Computed values

With G0W0@r2SCAN, we obtain for scheelite-type yttrium vanadate a calculated excess of the least direct gap over the band gap by G0W0, before the exciton of 0.00 eV.

Calculations on Ba3Nb5O15 in P4/mbm with r2SCAN meta-GGA yield a volume of 13.8 Å³/atom.

Calculations on AgAlSnTe4 in I-4 with r2SCAN and r2SCAN+rVV10 yield a refractive indices for light polarised (across c) of 3.089 and a refractive indices for light polarised (along c) of 3.129.

With r2SCAN+rVV10 and r2SCAN, we obtain for BiSiTe3 in R-3 a mean longitudinal polar phonon of 15 meV.

With r2SCAN+U and HSE06, we obtain for Bi12CoO20 in I23 a strongest infrared line of 305 cm-1, a strongest infrared line's intensity of 5693 km/mol, a total infrared intensity of 34719 km/mol and a highest polar longitudinal frequency of 639 cm-1.

With r2SCAN with spin–orbit coupling, we obtain for Ta2FeRh9 in P4/mmm a spin magnetisation of 0.27 T.

With r2SCAN meta-GGA, we obtain for Zr3GaN in Cmcm an interband ε2 (3 eV) of 12 and an interband ε2 (5 eV) of 8.1.

With HSEsol, we obtain for HfCo2Al in I4/mmm a density of states within about 0.4 eV of the Fermi level of 0.320 states/eV per atom, a spin polarisation near the Fermi level of 44.57 % and a largest spin moment on one atom of 0.991 μB.

With r2SCAN meta-GGA, we obtain for the (100) surface plane of Ho2Al in Pnma (terminated by Ho over Ho and Al) a surface energy of 1.31 J/m2.

Calculations on KMg4Sb3 in P4/mmm with AM05 yield a lowest optical phonon at the zone centre (negative if imaginary) of 46.83 cm⁻¹.

Calculations on double perovskite Ca2MgTeO6 with r2SCAN meta-GGA yield a bulk over shear modulus of 1.71, a longitudinal sound speed of 7.32 km/s, a transverse sound speed of 4.20 km/s, a mean sound speed of 4.66 km/s, a Debye temperature of 612 K and a minimum lattice thermal conductivity of 1.7 W/(m K).

With HSE06 hybrid DFT, we obtain for CaZnSn in F-43m a volume of 25.1 Å³/atom. When CaZnSn (P63mc) is measured, the volume is 23.86 Å³/atom (diffraction).